Computed values

- AgCu2PS4(110) surface (Pmn21), terminated by AgS over CuS: r2SCAN surface energy γ 0.2 J m⁻²
- FrCmTe4 (P4/nbm): r2SCAN+rVV10 V/N 38 Å3/atom
- Zr6CoSi2 (P-62m): r2SCAN imaginary part of the interband dielectric function at 3 eV 13, imaginary part of the interband dielectric function at 5 eV 11
- MoAl12 (Im-3), at 300 K: r2SCAN median free path ℓ of the phonons that carry heat 18 nm, median speed of heat-carrying phonons 3.7 km/s, median τ of heat-carrying phonons 4.2 ps
- α′-Ga2S3 (Cc): OFR2 V/N 21 Å3/atom [measured: volume = 21.34 Å³/atom (294 K, diffraction)]
- Sr2NiCu3 (Fmmm): r2SCAN imaginary part of the interband dielectric function at 3 eV 9.1, imaginary part of the interband dielectric function at 5 eV 3.0
- LiHg2InS4 (I-4): r2SCAN+rVV10 D_calc 5.67 g/cc, decomposition energy ΔEd (compound minus competing phases) 23 meV/atom, cohesive energy Ec 2.92 eV atom⁻¹
- CaScBi2 (R-3m): r2SCAN+rVV10 PDOS(EF) of calcium 3d orbitals per eV per atom of Ca 0.23, PDOS(EF) of scandium 3d orbitals per eV per atom of Sc 0.25, PDOS(EF) of bismuth 6s orbitals per eV per atom of Bi 0.006, PDOS(EF) of bismuth 6p orbitals per eV per atom of Bi 0.62
- MgCl2(0001)/hexagonal MoS2(0001) interface: r2SCAN+rVV10 work of separation W_sep 0.219 J m⁻², minimum atom–atom distance between film and substrate 3.53 angstrom, interface dipole potential step ΔV -0.0480 eV
- CuGa4AlTe8 (P-42m), uniaxial strain ε = +3% along [001]: HSE06 theoretical minimum direct energy gap 1.052 eV, median energy of optical transitions 4.785 eV
- SnPbGe3Si3 (Pm), +1% (001) biaxial strain: r2SCAN V/N 25 Å3/atom
- SeS (P212121): HSE06 optical permittivity ε_opt 5.81, refr. index 2.41, birefringence magnitude 0.232, reflectivity below the band gap 0.171, electronic polarizability αe 7.70 Å³ per formula unit
- Ta2Mo2C3 (C2/m): r2SCAN (remark: without LO-TO splitting) highest phonon wavenumber at q = 0 (without LO–TO splitting) 706 cm-1
- SrP2S6 (C2/c): r2SCAN+rVV10 hydrostatic pressure coefficient of the energy gap -14.2 meV/GPa, theoretical dE_g/d ln V 0.40 eV, theoretical direct-gap volume deformation potential aV 0.32 eV, bulk modulus of elasticity 28.4 GPa
- Ca2AgFeO3Se (P4/nmm): r2SCAN V/N 15 Å3/atom
- Cu3V2O9(O2) (C2/m), (001) surface, ending in half a plane of O over O, 3 Cu, O, O, 2 O, V and O: r2SCAN work function Φ 6.3 eV